Calculated properties

compound; symmetry; case; functional; remark; result; experimental value
A15 V3Au; Pm-3n; -; WC; doubtful: it includes the strain energy of another functional's geometry; formation energy -0.1 eV/atom; -
LaNiPdSbAs; P4/nmm; -; DFT-r2SCAN; -; "permittivity at 633 nm (ε1) 1.3; permittivity at 633 nm (ε2) 16"; -
BaUSi2O8; Cmcm; -; DFT-r2SCAN; -; "density 5.19 g/cm³; energy above competing phases 6 meV/atom; cohesive energy 6.52 eV/atom"; -
UFe4Al8; I4/mmm; -; DFT-r2SCAN; -; "resistivity times mean free path along worst axis 23.4 ×10⁻¹⁶ Ω m²; spin polarisation of current -1 %"; -
α-KrF2; I4/mmm; -; DD-r²SCANH; -; calculated smallest direct gap 8.582 eV; -
Eu2Co4GeSi3; P4mm; -; DFT-r2SCAN; -; calculated band gap 0.0 eV; -
FeCo14Ni; Amm2; -; DFT-r2SCAN; -; "plasma frequency 6.14 eV; rms Fermi velocity 5.23 ×10⁵ m/s; resistivity times mean free path 10.3 ×10⁻¹⁶ Ω m²; lowest plasma frequency 6.07 eV; highest plasma frequency 6.26 eV; resistivity times mean free path along best axis 9.90 ×10⁻¹⁶ Ω m²"; -
Rb2Sr(CO3)2; R-3m; -; DFT-r2SCAN; -; "shear modulus 18 GPa; Young's modulus 48 GPa"; -
RbBi(SO4)2; R-3; -; DFT-r2SCAN; -; formation energy -1.7 eV/atom; -
galaxite (MnAl2O4); -; -; rev-vdW-DF2; -; formation energy -2.7 eV/atom; formation enthalpy = -2100 kJ/mol (298 K, thermochemical tables)
Ba4PBiO; I4mm; +2.25% shear strain between [100] and [001]; rSCAN; -; calculated band gap 0.8 eV; -
α-ZnP2O6; C2/c; O vacancy, site 8f at 0.15 0.49 0.46, in the growth that favours it most; r²SCAN with HSE06 band edges; further charges may be stable; formation energy with Fermi level in mid gap 1.67 eV; -
C4H14F4N2O2V; P-1; -; r²SCAN+rVV10; -; "electron mass (at 4° from a) 6.2 m_e; electron mass (at 13° from [011]) 28 m_e"; -
LaAsS; Pnma; dilute limit of Si doping; DFT-r2SCAN; it replaces As; "heat of solution at saturation 0.97 eV; change of volume 0.6 Å³ per solute atom; solute moment 0.2 μB"; -
TaPdTe4; Cm; +0.5% biaxial strain in the (100) plane; r²SCAN+rVV10; -; "longest distance from Pd to its first shell of neighbours 3.219 Å; strain normal to the (100) plane -0.637 %"; -
La2HfN2Te2; I4/mmm; -; DFT-r2SCAN; -; distance to the next valence band 0.00 eV; -